Calculated properties

## ReCr2O6 (No. 136)
r²SCAN+U results
energy relative to the most stable decomposition products: 11 meV/atom

## CrRbTe2 (No. 164)
r²SCAN+rVV10 results
cell volume per atom: 31 Å³ per atom

## Os4B5 (P63/mmc), compare: mixture
RPBE results
DFT-RPBE band gap energy Eg: 0.00 eV

## NiRu (No. 166)
RPBE results
cell volume per atom: 13 Å³ per atom

## CdPbSe2 (No. 166)
DFT (PBEsol) results
elastic stiffness coefficient c33: 86.50 GPa
elastic stiffness coefficient c44: 30.23 GPa
Hill-averaged Poisson ratio: 0.325
longitudinal sound velocity vl (polycrystalline): 3.486 km s⁻¹
transverse wave speed cT in a polycrystalline solid: 1.774 km s⁻¹
Debye temperature from elastic constants: 201.7 K

## lanthanum orthoantimonate (No. 36)
HSE06 hybrid DFT results
net spin moment: 0.0 Bohr magnetons per atom

## Ni2LaSrO4 (No. 139), double counting: following, kelvin: 600
PBEsol+DMFT at 600 K, paramagnetic results
DMFT gap in the paramagnetic phase: 0.0 eV
correlation-induced mass enhancement calculated with DMFT: 2.5
DMFT-calculated electronic heat capacity coefficient per f.u.: 21.8 mJ/(mol K²)
largest long-lived local moment of the paramagnet along a single axis from dynamical mean-field theory: 0.5 Bohr magnetons
largest DMFT instantaneous on-site magnetic moment (z component): 1.13 Bohr magnetons

## α-Zr (P63/mmc), +1.2% uniaxial strain along [11-20]
DFT (PBEsol) results
remark: doubtful
average vF: 2.914 10⁵ m/s

## Cu5P2 (No. 72)
r2SCAN meta-GGA results
computed Eg: 0.0 eV

## LuGaGeO5 (Pbam)
r2SCAN meta-GGA results
m*_DOS,e: 0.33 mₑ
m*e along the lightest axis: 0.31 mₑ
m*e along the heaviest axis: 0.38 mₑ
vertical energy gap from the conduction band edge to the next band up: 1.78 eV
hole DOS mass: 5.58 mₑ
lowest hole effective mass in any crystal direction: 2.30 mₑ

## hcp hafnium metal (No. 194)
DFT (PBE) results
electronic density of states near the Fermi level (within about 0.2 eV): 0.781 states/eV per atom
average vF: 3.602 10⁵ m/s
orientationally averaged unscreened plasma frequency: 4.250 eV
ωp (basal plane): 4.163 eV
Drude plasma frequency for light polarized along c: 4.418 eV
product of resistivity and electron mean free path, averaged over directions: 13.58 10⁻¹⁶ Ω m²

## C15 ZrV2 (Fd-3m)
DFT (PBEsol) results
bulk elastic modulus: 152 GPa
experimental value: bulk modulus = 135.1 GPa (resonant ultrasound spectroscopy)

## CuNaTe (No. 129), temperature: 600, doping: 20
r²SCAN's bands with HSE06's correction to the gap (with spin-orbit coupling) results
computed band gap with SOC (negative for band overlap): 1.58 eV

## PtIrSi3 (No. 164), (0001) slab
r2SCAN meta-GGA results
surface energy γ: 1.3 J/m²

## iridium(IV) oxide (No. 136), at p = 3 GPa
r2SCAN meta-GGA results
cell volume per atom: 11 Å³ per atom
experimental value: IrO2 (P42/mnm) at ambient pressure: volume = 10.68 Å³/atom (diffraction)

## L21-AlNi2Ti
DFT (PBEsol) results
remark: without LO-TO splitting
highest Γ-point phonon frequency: 328 cm⁻¹